* C12H7Cl2NO6 in Pc: HSE06 theoretical band gap 2.27 eV
* KTl3Be2F8 in P-3m1: HSE06 theoretical band gap 5.66 eV
* Ba4Ru3O10 in Cmce: B3LYP theoretical band gap 1.89 eV
* CrLiGe2O6 in P21/c: PBE0 theoretical band gap 5.41 eV
* C7H5CuN3O2 in Pnma: r²SCAN+rVV10 theoretical band gap 1.37 eV
* AgTiHf in I4mm: MS-PBEl theoretical band gap 0.00 eV
* SnIn4S4 in Pa-3: HSEsol theoretical band gap 1.98 eV
* CoMoMg in P4mm: r2SCAN theoretical band gap 0.00 eV
* RbNaZnO2 in I4mm: r²SCAN+D3(BJ) theoretical band gap 2.13 eV
* CdAg2SiSe2Te2 in Pc: sX-LDA theoretical band gap 0.72 eV
* Cd2RaSb2 in P-3m1, lattice parameters set to RaCd2As2 values: WC theoretical band gap 0.22 eV
* GaBr2I in P63/mmc, -0.5% biaxial strain parallel to (11-20): HISS theoretical band gap 2.13 eV
* TiWTa2C4 in I-4m2: rMS-RPBEl theoretical band gap 0.00 eV
* Al4AuPd3La2 in P-4m2: r2SCAN theoretical band gap 0.00 eV
* CdI2-type magnesium bromide in P-3m1: HSE06+D3 theoretical band gap 5.63 eV; vs measured: band gap = 8.2 eV
* fergusonite LaNbO4 in C2/c, -1.6% uniaxial strain along [001]: r2SCAN theoretical band gap 4.22 eV; vs measured: unstrained LaNbO4 (monoclinic fergusonite, C2/c): band gap = 4.35 eV (powder, UV-vis diffuse reflectance)
* In8N2AsP3Sb2 in C2: SCAN theoretical band gap 0.00 eV
* C10H12Br2CuN4O2 in P-1, P = 1 GPa: HSE06+D3(BJ) theoretical band gap 2.45 eV
* Rb2W2O3(O2)4·3H2O in P-1: HSE06 theoretical band gap 4.83 eV
* CsGdS4 in P4/nbm: HSE06 theoretical band gap 2.09 eV
* SnGaBa2Se5 in Cmc21: HSE06 theoretical band gap 0.00 eV
* CdAuNaSiS2Se2 in P1, lattice parameters set to NaAgCdSiS2Se2 values: HSE06 theoretical band gap 2.10 eV
* In2PtPd in Immm: HSE06 theoretical band gap 0.00 eV
* C10H8CdN2O2S2 in P21/c: HSE06 theoretical band gap 3.54 eV